DFT-PBEsol run on tetragonal ZnAl2Te4 (zinc aluminum telluride) [I-4] finished: net magnetic moment μ = 0.00 μ_B/atom
DFT (r2SCAN) run on LiTiCuZn [F-43m] finished: cell volume per atom = 13.8 A^3/atom
DFT-PBE run on 2H-aluminum phosphide (11-20) surface, 3.9 Å slab finished: surface energy = 0.69 J/m^2
hybrid DFT (HSE06) run on trigonal Hg3SiTe2F6 [P-3m1] finished: calculated electronic band gap = 3.38 eV
DD-r²SCANH with spin-orbit coupling run on trigonal Cs2HfI6 (cesium hafnium iodide) [P-3m1] finished: offset of the lowest direct gap above the band gap computed with DD-r²SCANH = 0.03 eV
r²SCAN+rVV10 run on tetragonal Tl4PbSe3 [P4/ncc] finished: calculated electronic band gap = 0.33 eV; vs observed: band gap = 0.34 eV (tetragonal, single crystal, ellipsometry / UV-vis diffuse reflectance)
DFT (r2SCAN) run on alpha-hafnium finished: ρ0λ within the basal plane = 15.20 10⁻¹⁶ Ω m², (ρλ)_c = 12.24 10⁻¹⁶ Ω m²
DD-r²SCANH with spin-orbit coupling run on monoclinic AgNbSiO5 [Cc] finished: offset of the lowest direct gap above the band gap computed with DD-r²SCANH = 0.05 eV
DFT-PBE run on zinc-blende copper(I) chloride [F-43m] finished: directional harmonic mean hole mass ⟨1/mh*⟩⁻¹ = 0.803 m_0, arithmetic mean of the Voigt and Reuss shear moduli = 10.34 GPa, Young's modulus (Voigt–Reuss–Hill average) = 29.00 GPa, C11 = 56.92 GPa, C12 = 45.19 GPa; vs observed: hole mass = 2 m_e, shear modulus = 8.9 GPa, Young's modulus = 24.8 GPa, C11 = 45.5 GPa (cubic), C12 = 36.3 GPa (sphalerite)
rev-vdW-DF2 run on rhombohedral ordered Cd0.4Zn0.6S (11-20) surface [R3m], 6.0 Å slab finished: calculated electronic band gap = 2.06 eV
DFT (r2SCAN) run on tetragonal Ba3Cu2Cd4Ge6 [I4/mmm] finished: net magnetic moment μ = 0.00 μ_B/atom
an optimally tuned hybrid (PBE-based, with a spin-orbit correction) run on monoclinic KTlS [P2_1/m] finished: calculated energy difference ΔEg between the smallest direct and fundamental band gaps using the optimally tuned (OT) hybrid = 0.24 eV
PBEsol with the coupling to phonons run on tetragonal ZrGa [I4_1/amd] finished: linear specific heat coefficient = 3.12 mJ/(mol K²)
self-consistent phonons (a learned potential corrected by r²SCAN, on DFT's structure as the potential relaxed it when warm) run on tetragonal NaCuTe [P4/nmm], temperature: 300 finished: static ω_min in the supercell (SCPH, r2SCAN-corrected ML potential, T = 300 K) = 17 1/cm, SCPH static frequency of the lowest cell-doubling phonon at room temperature with an r2SCAN-corrected MLIP = 17 1/cm, static ω(Γ) of the lowest optical branch at room temperature (SCPH, ML potential corrected to r2SCAN) = 30 1/cm, anharmonicity measure σ including zero-point motion at room temperature from SCPH with an r2SCAN-corrected potential = 0.47, equilibrium volume at room temperature (SCPH, r2SCAN-corrected MLIP) = 23.15 A^3/atom, SCPH phonon free energy at room temperature using a machine-learned potential corrected to r2SCAN = -57.5 meV/atom; vs observed: volume = 22.73 Å³/atom (diffraction)
DFT (r2SCAN) run on orthorhombic ZnGa2SiN4 [Pmn2_1] finished: m*_DOS,e = 0.26 m_0, effective electron mass mn* in the direction of lowest mass = 0.25 m_0, electron effective mass in the heaviest direction = 0.28 m_0, splitting between the lowest and next conduction bands at the conduction band minimum = 2.36 eV, DOS effective mass md* for holes = 1.64 m_0, hole effective mass in the lightest direction = 1.18 m_0
WC run on tetragonal Pb2SnZrO6 [P4/mmm] finished: directional harmonic mean hole mass ⟨1/mh*⟩⁻¹ = 1.628 m_0
DFT-PBE run on hexagonal SrPt [P6_3/mmc] finished: volumetric mass density = 8.33 g/cm^3, E_hull (compound itself excluded from the hull) = -23 meV/atom, E_coh = 4.39 eV per atom, density of states at the Fermi level = 0.34 per eV per atom
PBE+D3(BJ) run on 4H-SnS2 [P63mc], sheet, 3 layers finished: cleavage energy Ecl = 0.33 J/m^2
r²SCAN+rVV10 run on Cs3BiF6 [Fm-3m] finished: heat of formation = -2.82 eV per atom
SevenNet-0 (machine-learned potential) run on cubic Au (gold) [Fm-3m], (111)-oriented surface, 7.1 Å slab finished: surface energy = 0.72 J/m^2; vs observed: Au (Fm-3m): mean surface energy = 1.4 J/m² (solid-vapor)
DFT-PBEsol run on rock-salt CaTe [Fm-3m] finished: arithmetic mean of the Voigt and Reuss shear moduli = 25.35 GPa, Young's modulus (Voigt–Reuss–Hill average) = 62.93 GPa, C11 = 93.94 GPa, C12 = 13.85 GPa, C44 = 18.50 GPa
DFT-PBE run on ordered Hf0.5Ti0.5Si0.5Ge0.5Te4, freestanding sheet (remark: doubtful) finished: E_vac − E_CBM = 4.10 eV
PET-OMat-S (machine-learned potential) run on Ge2Se3S [C2] finished: cell volume per atom = 28.9 A^3/atom
DFT (r2SCAN) run on trigonal Ge3Te2Se [P3m1] finished: cell volume per atom = 26.5 A^3/atom